First-principles data

We ran r2SCAN meta-GGA on CoPt3 (P4/nmm) and found that its magnetic moment per atom is 0.75 μB per atom. In experiments on Co0.25Pt0.75 (Pm-3m), the saturation moment per atom is 0.61 μB.
When HgZnAs4 (#7) is calculated with r2SCAN+rVV10, the magnetic moment per atom is 0.00 μB per atom.
We ran DFT (PBEsol) on ErSi2 (P6/mmm) (remark: not the ground state) and found that its magnetic moment per atom is 0.77 μB per atom.
When Pr24Mg7Bi (#123) is calculated with r2SCAN meta-GGA (remark: 4f moments left out; the magnetic order is undecided), the magnetic moment per atom is 0.00 μB per atom.
When MnTe6O13 (#148) is calculated with r2SCAN+U, the magnetic moment per atom is 0.00 μB per atom.
We ran r2SCAN meta-GGA on TaVPt2 (#123) and found that its magnetic moment per atom is 0.00 μB per atom.
When HfCuAg2 (#129) is calculated with r2SCAN meta-GGA, the magnetic moment per atom is 0.00 μB per atom.
When Ca2CrNb2O8 (#2) is calculated with r2SCAN+U, the magnetic moment per atom is 0.00 μB per atom.